Experimentally, Li2ZrO3 (C2/c) has a smallest direct gap of 5.5 eV (powder, UV-vis diffuse reflectance). We ran G0W0 with the Bethe-Salpeter equation (from r²SCAN) on monoclinic lithium zirconate in C2/c and found that its calculated optical gap by G0W0 and the Bethe-Salpeter equation is 5.73 eV, its energy of the lowest direct exciton by G0W0 and the Bethe-Salpeter equation is 5.75 eV and its calculated binding energy of the exciton that the optical gap counts is 0.58 eV.
We ran G0W0 with the Bethe-Salpeter equation (from r²SCAN) on SrB₂O₃F₂ in P2₁/c (remark: estimated for the indirect exciton, with the direct one at 10.43 eV) and found that its calculated optical gap by G0W0 and the Bethe-Salpeter equation is 9.91 eV.
When potassium peroxide in Immm is calculated with G0W0 with the Bethe-Salpeter equation (from r²SCAN) (remark: estimated for the indirect exciton, with the direct one at 3.51 eV), the calculated optical gap by G0W0 and the Bethe-Salpeter equation is 3.32 eV.
We ran G0W0 with the Wannier-Mott model (from r²SCAN) on VAgCl₆ in R3̄ (remark: with the Wannier-Mott model standing in for that equation) and found that its calculated optical gap by G0W0 and the Bethe-Salpeter equation is 0.90 eV.